formula & space group & case & functional & remark & work function [eV] & experiment \\
\hline
La$_{4}$Cu & I4/m, no. 87 & (1 2 1)-oriented surface & DFT (r2SCAN) & - & 2.9 & - \\
Y$_{2}$RuPt & P4/mmm, no. 123 & (1 0 2)-oriented surface, outermost layer Y$_{2}$RuPt, subsurface Y$_{2}$RuPt & DFT (r2SCAN) & - & 3.6 & - \\
1T-PdSe$_{2}$ & - & (11-20)-oriented surface, 9.4 Å thick film & DFT (LDA) & - & 5.2 & PdSe2 (puckered pentagonal layered, Pbca): work function = 4.88 eV (film, 20 layers, Kelvin probe force microscopy) \\
PtTeSe4 & C2/m & sheet, 3 layers & rVV10 & - & 5.2 & - \\
TiAuGa2 & P4/mmm & (001) surface, ending in 2 Ga over TiAu & DFT (r2SCAN) & - & 4.7 & - \\
Dy$_{2}$Rh$_{6}$B & Fm-3m, no. 225 & (3 1 1)-oriented surface & DFT (r2SCAN) & - & 4.0 & - \\
Ti2RhSi2 & C2/m & (001) surface, 7.9 Å film & vdW-DF2 & - & 4.3 & - \\
Sc$_{4}$Pt$_{5}$In & P4/mmm, no. 123 & (1 0 1)-oriented surface, outermost layer ScPt, subsurface PtIn & DFT (r2SCAN) & - & 3.9 & - \\
V2CAs & P63/mmc & (10-10) surface & DFT (r2SCAN) & - & 4.7 & - \\
Mn$_{2}$CoZn & P4mm, no. 99 & (1 1 0)-oriented surface, 6.0 Å thick film & DFT (r2SCAN) & doubtful & 4.8 & - \\
Sr2IrO4 & I4/mmm & (101) surface, ending in half a plane of O over Sr & DFT (r2SCAN) & - & 2.6 & - \\
Nb$_{9}$PdAs$_{7}$ & P-6, no. 174 & (10-10)-oriented surface, outermost layer As, subsurface NbAs & DFT (r2SCAN) & - & 4.2 & - \\
CaNi4Ge6 & I-42m & (001) surface, 13.1 Å film & DFT (r2SCAN) & - & 4.4 & - \\
PbZnTe$_{2}$ & - & neutral Zn vacancy defect in a sheet, cell size N$_{atoms}$ = 36 & optPBE-vdW & doubtful & 5.6 & - \\
Y$_{3}$Ru$_{4}$Al$_{12}$ & P6$_{3}$/mmc, no. 194 & (0001)-oriented surface, outermost layer 3 Al, subsurface Ru$_{4}$Al$_{2}$ & DFT (r2SCAN) & - & 4.4 & - \\
TiFeIrIn & F-43m, no. 216 & (1 1 1)-oriented surface, outermost layer a half-occupied layer of Fe, subsurface In & DFT (r2SCAN) & - & 4.1 & - \\